When Hg3S2Te (Cc) is calculated with Stillinger-Weber (force field), the arithmetic mean of the Voigt and Reuss shear moduli is 18.96 GPa, the Young's modulus (Voigt–Reuss–Hill average) is 51.21 GPa, the Voigt-Reuss-Hill Poisson ratio ν_VRH is 0.351, the polycrystalline longitudinal elastic wave velocity vl is 3.223 km s⁻¹, the vt (polycrystal) is 1.545 km s⁻¹ and the ΘD (elastic) is 171.1 K.
When V3Ni7 (C2/m) is calculated with r²SCAN, the heat of formation is -0.17 eV atom⁻¹.
When V_Zn–Al_Zn in sphalerite (zinc sulfide) is calculated with r²SCAN (remark: the host may rearrange around Al_Zn–v_Zn(+1)), the association energy (isolated defects minus complex) for Al_Zn^• + V_Zn^× -> (Al_Zn–V_Zn)^• is 0.37 eV.
When hexagonal Al3CeNi2 (P6/mmm) is calculated with PBE, the spin moment at the Ce site is 0.00 μB.
We ran HSE06 on the zinc-blende BeTe(110)/tetragonal CdSiAs2(110) heterointerface, lattice match 3 (remark: this method missed its lab check) and found that its valence band offset Ev(BeTe) − Ev(CdSiAs2) is -0.07 eV and its conduction band offset Ec(BeTe) − Ec(CdSiAs2) is 0.85 eV.
When trigonal C4Mo2SiTi (P3m1) is calculated with PET-MAD-S 1.6 (machine-learned potential), the arithmetic mean of the Voigt and Reuss shear moduli is 64.21 GPa, the Young's modulus (Voigt–Reuss–Hill average) is 173.5 GPa, the single-crystal elastic constant C11 is 280.9 GPa, the single-crystal elastic constant C12 is 118.5 GPa, the single-crystal elastic constant C13 is 163.6 GPa and the single-crystal elastic constant C33 is 309.1 GPa.
When BaCa2MgZn4 (R-3m) is calculated with r²SCAN, the plasma frequency is 2.60 eV, the Fermi velocity vF (rms) is 2.79 ×10⁵ m/s, the resistivity–mean free path product (ρλ) is 24.0 ×10⁻¹⁶ Ω m², the ωp,min is 2.52 eV, the max. plasma freq. is 2.75 eV and the best-axis ρλ is 22.1 ×10⁻¹⁶ Ω m².
We ran r²SCAN on tetragonal AlNi2Sc3 (P4/mmm) and found that its electronic DOS at the Fermi energy is 0.61 per eV per atom.
When Cs3AuGe4 (Pmmn) (-1.2% biaxial strain in the (001) plane) is calculated with r²SCAN, the maximum first-shell bond length around germanium is 2.738 Å and the ε⊥ (normal to the (001) plane) is 0.325 %.
When orthorhombic La3NiPt3 (Imm2) is calculated with r²SCAN, the average imaginary part of the interband relative permittivity (800–2500 nm) is 28.
We ran r2SCAN+SOC on holes in BaAg2S2 (P-3m1) and found that its peak relaxation-time-normalized power factor at 300 K is 19 ×10¹⁰ W/(m K² s), its peak relaxation-time-normalized power factor at 600 K is 53 ×10¹⁰ W/(m K² s) and its peak relaxation-time-normalized power factor at 900 K is 80 ×10¹⁰ W/(m K² s).
We ran r²SCAN on monoclinic Mo3Nb6Ru (P2_1/m) and found that its EFG Vzz (Ru) is -1.13 ×10²¹ V/m², its Ru quadrupolar asymmetry parameter ηQ is 0.50, its abs(CQ) for Ru is 12.6 MHz and its highest Ru NQR frequency is 3.62 MHz.
When PbFCl-type EuOCl (P4/nmm) is calculated with r²SCAN, the incompressibility is 73 GPa.
We ran r2SCAN with HSE06 band edges on V_O in β-zinc oxalate (Wyck. 4e, frac. coords [0.36, 0.71, 0.64]) (remark: further charges may be stable) and found that its zero-phonon transition energy for electron capture by the q = +2 defect is 3.10 eV, its lattice reorganization energy λ (e⁻ capture, initial q = +2) is 1.85 eV, its avg. phonon energy (e⁻ capture at q = +2) is 86 meV, its classical activation energy for non-radiative electron capture by a centre of charge +2 is 0.21 eV, its PL peak position for radiative electron capture by the +2 charge state is 1.25 eV and its emission FWHM at 300 K for electron capture in charge state +2 is 0.97 eV.
We ran r²SCAN on orthorhombic Ba6Ge2In (Immm) and found that its number of 5p electrons per barium atom in filled states is 6.0, its occupied Ba 5p band center relative to the Fermi level is -14.09 eV, its number of 5s electrons per indium atom in filled states is 1.7, its occupied In 5s band center relative to the Fermi level is -4.66 eV, its number of 5p electrons per indium atom in filled states is 3.3 and its occupied In 5p band center relative to the Fermi level is -0.58 eV.
When InRh2Te3 (P-3m1) is calculated with r²SCAN, the number of 5s electrons per indium atom in filled states is 1.4, the occupied In 5s band center relative to the Fermi level is -4.85 eV, the number of 5p electrons per indium atom in filled states is 1.6, the number of 4d electrons per rhodium atom in filled states is 8.4, the occupied Rh 4d band center relative to the Fermi level is -2.27 eV and the number of 5s electrons per tellurium atom in filled states is 1.8.
We ran mBEEF on alpha-lithium oxide and found that its calculated band gap is 6.02 eV. In experiments on Li2O (Fm-3m), the band gap is 8.0 eV.
When tetragonal Mg3Sc4Th (P4/mmm) is calculated with r²SCAN, the total spin magnetic moment with spin-orbit coupling is 0.15 μB per formula unit.
When Cu_i in enargite-type copper selenophosphate is calculated with r2SCAN with HSE06 band edges (remark: further charges may be stable), the transition level (+/-) above Ev is 0.81 eV and the transition level (+/-) below Ec is 0.25 eV.
When tetragonal HfInPtRh (I-4m2) is calculated with r²SCAN, the absorption cross section per unit volume of a small sphere in water from 400 to 700 nm is 11 μm²/μm³ and the absorption cross section per unit volume of a small sphere in water from 700 to 1350 nm is 3.9 μm²/μm³.
When monoclinic B2HoNi2 (C2/c) is calculated with r²SCAN, the avg. Bader charge (Ho) is 1.68 e, the avg. Bader charge (Ni) is -0.31 e and the avg. Bader charge (B) is -0.53 e.
When monoclinic C10H8Br4CdN2 (P2_1/c) is calculated with r2SCAN+rVV10, the energy above hull (E_hull) is 299 meV per atom, the atomization energy per atom is 4.62 eV atom⁻¹ and the mass density is 2.88 g/cm³.
We ran r²SCAN on tetragonal Au2O4Zn (I4_1/amd) (at a temperature of 600 K) and found that its a-axis lattice thermal conductivity of a single 100 nm grain is 5.2 W/mK, its b-axis lattice thermal conductivity of a single 100 nm grain is 5.2 W/mK and its c-axis lattice thermal conductivity of a single 100 nm grain is 0.72 W/mK.
When tetragonal CdSnAs2(110) covered by tetragonal NbPd3(101) is calculated with r2SCAN+rVV10, the shortest distance across the interface is 2.54 Å and the potential step due to the interface dipole is -0.29 eV.
When Ta2Te (C2/m) is calculated with r²SCAN, the ε″ (interband, 3 eV) is 15 and the ε″ (interband, 5 eV) is 13.
We ran r2SCAN+rVV10 on triclinic C13H16N2O2S (P-1) and found that its EFG Vzz (S) is 19.8 ×10²¹ V/m², its S quadrupolar asymmetry parameter ηQ is 1, its abs(CQ) for S is 33.2 MHz and its highest S NQR frequency is 19.2 MHz.
When trigonal F6GaHgLi (P-31c) is calculated with r2SCAN+SOC, the r2SCAN+SOC band gap is 3.22 eV.
When SiGe (Pmna) is calculated with PET-OMat-S (machine-learned potential), the cell volume per atom is 22.0 Å³/atom.
We ran r²SCAN on tetragonal Ca2InLaO (P4/mmm) and found that its elastic modulus c11 is 102 GPa, its elastic modulus c12 is 41.7 GPa, its elastic modulus c13 is 33.0 GPa, its elastic modulus c33 is 127 GPa, its elastic modulus c44 is 47.0 GPa and its elastic modulus c66 is 57.3 GPa.
We ran r²SCAN on calcite-type aluminum orthoborate and found that its m*_DOS (electrons) is 1.6 m_0, its effective conduction band density of states (300 K) is 5.1e+19 cm⁻³, its energy difference between the first and second conduction bands is 0.72 eV, its mh* is 1.9 m_0, its valence-band density-of-states effective mass is 3.7 m_0 and its valence-band effective DOS at 300 K is 1.8e+20 cm⁻³.
When BaIr (R-3m) is calculated with r2SCAN+D3(BJ) (remark: doubtful), the magnetic moment per atom is 0.43 μB/atom.
We ran HSE06 on O_i–Hf_Ga in beta-gallium oxide and found that its metastable donor level (+/0) above Ev is 2.61 eV, its metastable donor level (+/0) below Ec is 1.57 eV, its metastable acceptor level (0/-) above Ev is 2.25 eV and its metastable acceptor level (0/-) below Ec is 1.93 eV.